## Sc<sub>3</sub>TiC<sub>2</sub>Se<sub>2</sub> (space group P3m1, #156)
r²SCAN results
bulk modulus B<sub>0</sub>: 134 GPa

## Sr<sub>2</sub>Pd<sub>6</sub>P (space group C2/m, #12)
r²SCAN results
bulk modulus B<sub>0</sub>: 103 GPa

## W<sub>2</sub>RuPt<sub>2</sub>Si<sub>4</sub> (space group P3m1, #156)
r²SCAN results
bulk modulus B<sub>0</sub>: 197 GPa

## γ′-GaSe (space group R-3m)
r2SCAN+rVV10 results
bulk modulus B<sub>0</sub>: 32 GPa
experiment: GaSe (P-6m2): bulk modulus 28.6 GPa (the Reuss average, which is a lower bound, from measured elastic constants)